First-principles data

[PBEsol] RbO3Br (space group R3m), +1% biaxial strain in the (0001) plane (remark: without LO-TO splitting): top optical phonon = 772 cm⁻¹
[r2SCAN+rVV10] zinc-blende cadmium(II) telluride (remark: without LO-TO splitting): top optical phonon = 140 cm⁻¹ [experimental value: highest zone-centre phonon = 141 cm⁻¹ (Raman scattering)]
[PBEsol] beta-trisilicon tetranitride, starting from the P63 structure (remark: without LO-TO splitting): top optical phonon = 1041 cm⁻¹ [experimental value: highest zone-centre phonon = 1047 cm⁻¹ (Raman)]
[PET-OMat-S (machine-learned potential)] ZrHf3N4 (space group Pm-3m) (remark: without LO-TO splitting): top optical phonon = 497 cm⁻¹
[PBEsol] ZrGeC2 (space group P3m1) (remark: without LO-TO splitting): top optical phonon = 670 cm⁻¹
[PET-OMat-S (machine-learned potential)] omega-phase titanium, at p = 8 GPa (remark: without LO-TO splitting): top optical phonon = 231 cm⁻¹
[PBEsol] AlBPSb (space group P3m1) (remark: without LO-TO splitting): top optical phonon = 660 cm⁻¹
[PBEsol] GaIn2Cu3O6 (space group P-3m1) (remark: without LO-TO splitting): top optical phonon = 718 cm⁻¹